Q: What does DFT (r2SCAN) give for the metaboric acid (100) surface (space group Pna21, orthorhombic)?
A: The E_surf is 0.3 J/m^2.

Task: estimate the r2SCAN+U result for La2MgCrO6 (space group P-1, triclinic).
Answer: me* at 6° from a 1.5 mₑ and conduction-band effective mass at 6° to the b direction 1.8 mₑ

Task: estimate the DFT-PBEsol result for CuAl5 (space group P-3m1, trigonal).
Answer: near-Fermi-level density of states (DOS, window half-width ≈ 0.2 eV) 0.416 states/eV per atom, polarization-averaged intraband plasma energy 9.213 eV, ħω_p,ab 9.799 eV, ħω_p,c 7.913 eV, bulk resistivity × MFP, directional mean 6.499 10⁻¹⁶ Ω m² and in-plane ρ0 × λ (⊥ c) 5.855 10⁻¹⁶ Ω m²

Q: What does r2SCAN+rVV10 give for CrNpSe4 (space group P2/m)?
A: The electron effective mass m* is 2.70 mₑ.

Q: What does DFT (r2SCAN) give for hexagonal iron monogermanide (space group P6/mmm, hexagonal) (under uniaxial strain of +2.4% in the [11-20] direction)?
A: The near-Fermi-level density of states (DOS, window half-width ≈ 0.2 eV) is 0.519 states/eV per atom, the spin polarisation in the vicinity of the Fermi level is 0.90 % and the largest on-site spin moment is 2.414 Bohr magnetons.
As measured, unstrained FeGe (hexagonal, P6/mmm) has an ordered moment of 1.67 μB (for Fe, 4.2 K).

Q: What does r2SCAN+D3(BJ)-ATM give for niobia (space group P21/m, monoclinic)?
A: The mean atomic volume is 13 Å³/atom.
Experiment gives Nb2O5 (C2/c) a volume of 11.91 Å³/atom (diffraction).

Q: What does DFT (r2SCAN) give for Li2CuSb (space group F-43m, cubic)?
A: The Li root mean square displacement (1D RMSD) at 298 K is 0.144 Å, the Cu root mean square displacement (1D RMSD) at 298 K is 0.121 Å and the Sb root mean square displacement (1D RMSD) at 298 K is 0.091 Å.

Q: What does DFT (r2SCAN) give for FePdAs6 (space group C2/m, monoclinic)?
A: The iron 3d occupation number per atom is 7.0, the DOS-weighted average of E − EF over occupied Fe 3d states is -1.81 eV, the palladium 4d occupation number per atom is 9.0, the DOS-weighted average of E − EF over occupied Pd 4d states is -4.59 eV, the arsenic 4s occupation number per atom is 1.7 and the DOS-weighted average of E − EF over occupied As 4s states is -11.34 eV.

Task: estimate the r2SCAN+U result for LiCo(CO3)(PO4) (space group P21, monoclinic).
Answer: shortest C–O distance 1.22 Å, shortest P–O distance 1.53 Å, shortest Co–O distance 1.81 Å and shortest Li–O distance 1.91 Å

Task: estimate the DFT (r2SCAN) result for the Zr3Ta3N (110) surface (space group Fd-3m, cubic) (top layer half a layer of Ta, then Zr2Ta3N).
Answer: electron work function 3.7 eV

Task: estimate the DFT (r2SCAN) result for La2RuGa (space group P21/m, monoclinic).
Answer: interband imaginary permittivity ε″ at 0.5 eV 82, interband imaginary permittivity ε″ at 0.75 eV 62, interband imaginary permittivity ε″ at 1 eV 43, interband imaginary permittivity ε″ at 1.25 eV 33, interband imaginary permittivity ε″ at 1.5 eV 26 and interband imaginary permittivity ε″ at 2 eV 20

Q: What does DFT-PBEsol give for Hf2NbAl (space group Cmcm, orthorhombic) (under uniaxial strain of -3% in the [001] direction)?
A: The mean atomic volume is 19 Å³/atom.

Task: estimate the hybrid DFT (HSE06) result for AlGe (space group Pbca, orthorhombic) (temperature: 300) (remark: k-mesh untested).
Answer: lattice contribution to the thermal conductivity at 300 K, maximum over all directions (Boltzmann transport, HSE06) 7.30 W/m-K, average lattice thermal conductivity without isotope scattering at 300 K from the Boltzmann transport equation using HSE06 6.57 W/m-K, HSE06 lattice thermal conductivity in the a direction at 300 K from the phonon BTE 7.30 W/m-K, κph,b (300 K, HSE06 BTE) 6.90 W/m-K and BTE-predicted c-direction phonon thermal conductivity κph at 300 K in HSE06 5.15 W/m-K

Task: estimate the r2SCAN+rVV10 result for KYZnCl6 (space group P-31c, trigonal).
Answer: energy above the convex hull 38 meV atom⁻¹, cohesive energy 3.83 eV atom⁻¹ and theoretical density 2.67 g/cm^3

Task: estimate the r2SCAN with HSE06 band edges result for Nb on Zr's site in monoclinic ZrO2 (space group P21/c).
Answer: PL FWHM (300 K, hole capture, initial charge 0) 0.62 eV

Q: What does DFT (r2SCAN) give for Rb2AgCuF6 (space group Fm-3m, cubic)?
A: The energy above the convex hull is 0.0 meV atom⁻¹, the cohesive energy is 3.61 eV atom⁻¹ and the theoretical density is 5.00 g/cm^3.